formula; symmetry; case; method; remark; result; experiment
Ag2S3; Fdd2, orthorhombic; -; HSE06, with r2SCAN's spin-orbit correction; relaxed again to a c axis 9% shorter than its try's; theoretical absorber band gap in the cell 2.21 eV; -
a-La0.5Ti0.5O1.07N0.46 on top of 4H-SiC; -; -; dielectric-dependent PBE0; a learned potential made the glass; theoretical Eg of the dielectric 3.82 eV; -
Ir3RuO8; R-3, rhombohedral; -; revTPSS; -; N(E) within ~0.4 eV of EF 0.610 states/eV per atom; -
CuCo4InTe8; F-43m, cubic; -; HSE06 hybrid DFT; -; "κ-weighted median phonon MFP (HSE06, BTE, 300 K) 99.4 nm; 4ph share of the total scattering rate of heat-carrying phonons at 300 K (HSE06 phonon BTE) 5.9 %"; -
Ti3Al; Pmmn, orthorhombic; dilute Sn solute; r2SCAN meta-GGA; "it replaces Al; with a chemical potential of -1.13 eV for the replaced atom"; enthalpy of dissolution of the solute from its elemental form -1.24 eV; -
Sc2Ni3Al; P63/mmc, hexagonal; -; r2SCAN meta-GGA; -; "L* 82; CIE a* 0.00; yellowness (b*) 5; CIE 1976 a,b chroma 5"; -
Ge2VO6; C2/c, monoclinic; -; r2SCAN+U; -; mean local plus induced spin moment per V atom 1 μB; -
RbW3Cl9; P-3, trigonal; -; r2SCAN+U; -; "second-order elastic constant C11 18.7 GPa; second-order elastic constant C12 2.3 GPa; second-order elastic constant C13 2.6 GPa; second-order elastic constant C33 25.3 GPa; second-order elastic constant C44 6.5 GPa; second-order elastic constant C14 0.3 GPa"; -
ThZn4; I4/mmm, tetragonal; -; r2SCAN meta-GGA; metallic, and in good metals electrons carry most of the heat; "Pugh ratio (K/G) 1.86; vl 4.35 km/s; sound velocity vT (shear mode) 2.43 km/s; vm 2.71 km/s; Debye temperature 305 K; κ_min 0.73 W/m·K"; -
RbZn2(BO3)Br2; R32, rhombohedral; -; GW (G₀W₀@r2SCAN); -; theoretical E_gap 6.8 eV; optical gap = 5.79 eV (UV absorption edge)
C10H11N3O4; P-1, triclinic; -; r2SCAN+rVV10 shifted to the HSE06 gap; -; "n(0) 1.75; electronic contribution to the dielectric constant 3.05; refractive index at a wavelength of 589 nm 1.79; static electronic birefringence 0.372; Δn(589 nm) 0.429; Abbe coefficient 21"; -
Cs2NiP2S6; P21/c, monoclinic; -; r2SCAN+rVV10; -; total magnetic moment per atom 0.0 μB per atom; -
HfRh4Ga3; P4/mmm, tetragonal; -; r2SCAN meta-GGA; -; "4p-projected electron count per Ga site in the occupied bands 2.1; DOS-weighted average of E − EF over occupied Ga 4p states -4.47 eV"; -
BaLa2Ir; R3m, rhombohedral; -; r2SCAN meta-GGA; -; ηQ(Ba) 0.00; -
film of tetragonal NbP (001) on trigonal GeO2 (01-11), fit 2; -; -; r2SCAN+rVV10 with HSE06 band edges; this method failed a lab check: a barrier's change between two metals on one substrate; "Schottky barrier to the conduction band 1.07 eV; Schottky barrier to the valence band 4.36 eV"; -
Ni3AuSn3; Cm, monoclinic; -; DFT-LDA; doubtful: it includes the strain energy of another functional's geometry; ΔHf -0.2 eV atom⁻¹; -